compound & space group & system & method & remark & result & expt. \\
\hline
Mg5In4 & I4/mmm & - & r2SCAN & - & product of resistivity and electron mean free path along the least favourable axis 11.1 ×10⁻¹⁶ Ω m² & - \\
Hf$_{3}$Pd$_{4}$Ge$_{2}$Si$_{2}$ & Immm, #71 & - & r2SCAN & - & Hf-5d N(E$_{F}$) per eV per Hf atom 0.25; Pd-4d N(E$_{F}$) per eV per Pd atom 0.15; Ge-4s N(E$_{F}$) per eV per Ge atom 0.005; Ge-4p N(E$_{F}$) per eV per Ge atom 0.057; Si-3p N(E$_{F}$) per eV per Si atom 0.23 & - \\
BaFe$_{2}$F$_{8}$ & C2, #5 & - & r2SCAN+U & - & elastic modulus c$_{46}$ -15.0 GPa & - \\
BiCu$_{2}$AlSe$_{4}$ & I-42m, #121 & - & r2SCAN & signs depend on the cell's orientation & SHG coefficient d$_{14}$ -44.3 pm/V & - \\
Gd$_{5}$Sb$_{3}$ & P6$_{3}$/mcm, #193 & - & r2SCAN+rVV10 & - & formation energy per atom -1.12 eV/atom & formation enthalpy = -880 kJ/mol (powder, 300 K, calorimetry) \\
Bi$_{6}$GeTe$_{10}$ & R-3m, #166 & - & HSE06 + spin-orbit coupling & - & intrinsic conductivity per unit relaxation time (σ/τ) at T = 300 K 0.39 ×10¹⁸ per Ω m s; intrinsic conductivity per unit relaxation time (σ/τ) at T = 600 K 1.8 ×10¹⁸ per Ω m s; intrinsic conductivity per unit relaxation time (σ/τ) at T = 900 K 4.0 ×10¹⁸ per Ω m s & - \\
KHfS$_{2}$F & P2$_{1}$/m, #11 & self-trapped hole (STH) & r2SCAN & - & polaron self-trapping energy 0.26 eV; trap level above the valence band edge 1.15 eV; strain energy of the distorted lattice 0.89 eV; hopping barrier 0.08 eV & - \\
BaAg$_{8}$Te$_{6}$ & R-3, #148 & - & r2SCAN+rVV10 & - & DOS(E$_{F}$) (with SOC) 0.50 per eV per atom & - \\
silicon & - & germanium-sulfur pair (Ge$_{\mathrm{Si}}$–S$_{\mathrm{Si}}$) & HSE06 & - & (2+/+) level relative to the valence band maximum 0.52 eV; (2+/+) level's depth below the conduction band minimum 0.63 eV; (+/0) level relative to the valence band maximum 0.96 eV; donor ionization energy (+/0) 0.19 eV & - \\
barium chromate & P2$_{1}$/c, #14 & - & r2SCAN & - & mean Bader charge on barium atoms 1.70 e; mean Bader charge on chromium atoms 2.18 e; mean Bader charge on oxygen atoms -0.97 e & - \\
Sr$_{3}$Se$_{2}$I$_{2}$ & C2/m, #12 & - & r2SCAN+rVV10 & - & effective electron mass in the b direction 0.33 m₀; effective mass of electrons at an angle of 17° to the crystallographic a axis 0.46 m₀; electron effective mass at 17° from the normal to the ab plane 2.0 m₀ & - \\
HfZnAl$_{2}$ & P4/mmm, #123 & - & LDA & - & basal-plane ρλ 14.34 10⁻¹⁶ Ω m²; out-of-plane (c-axis) ρλ product 12.84 10⁻¹⁶ Ω m² & - \\
LaY6Sc & P4/mmm & - & r2SCAN & - & plasma energy 2.29 eV; rms Fermi velocity ⟨v_F²⟩^(1/2) 2.36 ×10⁵ m/s; resistivity–mean free path product (ρλ) 24.4 ×10⁻¹⁶ Ω m²; minimum plasma frequency 0.89 eV; plasma frequency along the direction where it is highest 2.74 eV; resistivity scaling figure of merit ρλ for the best axis 17.2 ×10⁻¹⁶ Ω m² & - \\
Mg$_{2}$NiIn$_{8}$ & P4/mmm, #123 & - & r2SCAN & - & reflectance at 450 nm 83 %; reflectance at 550 nm 83 %; reflectance at 633 nm 83 %; reflectance at 650 nm 83 % & - \\
Hf$_{5}$CuSn$_{3}$ & P6$_{3}$/mcm, #193 & - & r2SCAN & - & formation energy per atom -0.42 eV/atom & - \\
Zn$_{4}$Fe$_{4}$CrRh$_{3}$O$_{16}$ & C2/m, #12 & - & HSE06 & - & net magnetic moment μ 0.11 μB/atom & - \\
C$_{14}$H$_{17}$NO$_{6}$S & P-1, #2 & - & r2SCAN+rVV10 & - & electron m* at 7° relative to [1−10] 1.9 m₀; electron m* at 8° relative to [110] 8.1 m₀ & - \\
Ni$_{2}$Pt$_{2}$Cu$_{3}$ & C2/m, #12 & - & r2SCAN & - & mean Bader charge on nickel atoms 0.27 e; mean Bader charge on platinum atoms -0.63 e; mean Bader charge on copper atoms 0.24 e & - \\
V$_{3}$O$_{5}$F & Pc, #7 & - & r2SCAN+U shifted to the HSE06 gap & - & zero-frequency electronic refractive index 2.70; electronic contribution to the dielectric constant 7.26; real part of the complex refractive index at 589 nm 3.09; zero-frequency electronic birefringence Δn(0) 0.176; birefringence value (Δn) at λ = 589 nm 0.557; direct absorption edge (α = 1 μm⁻¹) 1.71 eV & - \\
TiSn$_{2}$O$_{4}$ & P4$_{2}$/mbc, #135 & (111) face, O-terminated, with O (out of SnO), Sn (out of SnO) and Sn beneath & r2SCAN & - & γ$_{surf}$ 0.57 J/m^2 & - \\
Ir$_{2}$Ga$_{9}$ & Pc, #7 & 193Ir Mössbauer parameters & r2SCAN & - & mean IS (vs. metallic Ir) -0.27 mm/s & - \\
Pd3Zn & P4/mmm & spin-orbit: if heavy & r2SCAN & - & electrical resistivity of a square nanowire 8 nm wide at 300 K (r2SCAN, with any SOC correction) 10.7 μΩ·cm & - \\
ScCuGe & P-62m, #189 & negative charge carriers (e⁻) & r2SCAN + spin-orbit coupling & The undoped crystal's own electrons and holes change the coefficient by 10 μV/K or more up to 10²¹ per cm³ at 300 K, up to 10²¹ at 600 K and up to 10²¹ at 900 K, and the second set's often at heavier doping and lower temperature too. Those values hang on the overlap, and on giving electrons and holes the same relaxation time. r2SCAN can close a real gap. HSE06 gives these bands no gap & peak relaxation-time-normalized power factor at 300 K 1.2 ×10¹⁰ W/(m K² s); peak relaxation-time-normalized power factor at 600 K 1.7 ×10¹⁰ W/(m K² s); peak relaxation-time-normalized power factor at 900 K 1.9 ×10¹⁰ W/(m K² s) & - \\
Mg$_{3}$Zn$_{2}$Ga$_{3}$ & Cmcm, #63 & - & r2SCAN & - & plasma energy 5.81 eV; rms Fermi velocity ⟨v_F²⟩^(1/2) 8.92 ×10⁵ m/s; resistivity–mean free path product (ρλ) 13.9 ×10⁻¹⁶ Ω m²; minimum plasma frequency 4.82 eV; plasma frequency along the direction where it is highest 6.29 eV; resistivity scaling figure of merit ρλ for the best axis 11.6 ×10⁻¹⁶ Ω m² & - \\
PuSr$_2$Li$_2$N$_4$ & C2/m & - & r2SCAN & - & energy separation to the next valence band of the same spin 0.52 eV & - \\
Sr$_{3}$W$_{2}$O$_{9}$ & C2/c, #15 & - & AMSET (on r2SCAN's bands) & - & electron drift mobility in the photodiode 6.8 cm²/(V s); hole mobility in the photodiode 2.3 cm²/(V s) & - \\
GaAlTe$_{3}$ & Cc, #9 & silicon replacing aluminum & r2SCAN+rVV10 with HSE06 band edges & - & ZPL energy for hole capture by the -1 charge state 0.92 eV; E$_{rel}$ (h⁺ capture at q = -1) 0.61 eV & - \\
La$_{8}$CoIr$_{2}$ & C2/m, #12 & - & r2SCAN & - & closest La–Co contact distance 2.55 Å; closest La–Ir contact distance 2.80 Å & - \\
fct CoPt & - & -2% uniaxial strain parallel to [001] & optB88-vdW & - & theoretical band-gap energy 0.00 eV & unstrained CoPt (phase not stated): band gap = 0 eV (metallic, no gap) \\
K$_{3}$Ta$_{3}$O$_{6}$(BO$_{3}$)$_{2}$ & P-62m, #189 & - & r2SCAN & - & highest polar longitudinal optical phonon frequency 1417 cm⁻¹ & - \\
Rb$_{2}$ThSi$_{3}$O$_{9}$ & P6$_{3}$/m, #176 & - & r2SCAN & - & electron Fröhlich coupling constant 3.31; electron polaron binding energy E$_{p}$ 162 meV; e⁻ polaron eff. mass 0.96 m₀; Fröhlich coupling constant α for holes 10.6; average longitudinal optical (LO) phonon energy 47 meV & - \\
V$_{5}$Se$_{4}$ & C2/m, #12 & selenium vacancy hopping, path: the easiest that leads in all three directions & r2SCAN on a learned potential's paths & - & E$_{m}$ (3D) 3.71 eV & - \\